Simulation summary

With DFT-PBE, we obtain for MnO₆ReSr₂ (space group I4/mmm, no. 139) a total magnetic moment per atom of 0.23 μB per atom. As measured, MnO6ReSr2 (double perovskite, P21/c) has a saturation moment per atom of 0.28 μB (4.2 K, at 5 T).
Calculations on Rb2NaOsO6 (space group Imm2) with DFT-r2SCAN yield a total magnetic moment per atom of 0.00 μB per atom.
With r2SCAN+rVV10, we obtain for NbRbS₂ (space group R3m, no. 160) a total magnetic moment per atom of 0.00 μB per atom.
Calculations on CuDyS₂ (space group Pnma, no. 62) with r2SCANh (remark: 4f moments left out) yield a total magnetic moment per atom of 0.00 μB per atom.
Calculations on InTaSe2 (space group P-6m2) with r2SCAN+rVV10 yield a total magnetic moment per atom of 0.00 μB per atom.
Calculations on CaGeO₅Ti (space group C2/c, no. 15) with r2SCAN+U yield a total magnetic moment per atom of 0.00 μB per atom.
Calculations on Se (selenium) (space group P3₁21, no. 152) with r2SCAN+D3 yield a total magnetic moment per atom of 0.00 μB per atom.
With r2SCAN+U, we obtain for CoCrMgO₄ (space group Imma, no. 74) a total magnetic moment per atom of 0.00 μB per atom.
Calculations on AgBaBr₃ (space group Pnma, no. 62) with HSEsol yield a total magnetic moment per atom of 0.00 μB per atom.
With DFT-r2SCAN, we obtain for Cl₃LiSc (space group Fddd, no. 70) a total magnetic moment per atom of 0.00 μB per atom.
With DFT-PBEsol, we obtain for Ga₂Pd₃Sr (space group P6/mmm, no. 191) a total magnetic moment per atom of 0.00 μB per atom.
With DFT-r2SCAN, we obtain for AsB₂Ir₅Zn₂ (space group P4/mbm, no. 127) a total magnetic moment per atom of 0.00 μB per atom.
Calculations on L10 CoPt with DFT-r2SCAN yield a total magnetic moment per atom of 1.23 μB per atom. Measurements on it find a net moment of 1.2 μB/atom.
With DFT-r2SCAN, we obtain for ReTcTi₂ (space group Fm3̄m, no. 225) a total magnetic moment per atom of 0.00 μB per atom.
With r2SCAN+rVV10, we obtain for Sc3PS2I2 (space group Immm) a total magnetic moment per atom of 0.00 μB per atom.
With DFT-r2SCAN, we obtain for B₅Li₃Mg (space group P3̄m1, no. 164) a total magnetic moment per atom of 0.00 μB per atom.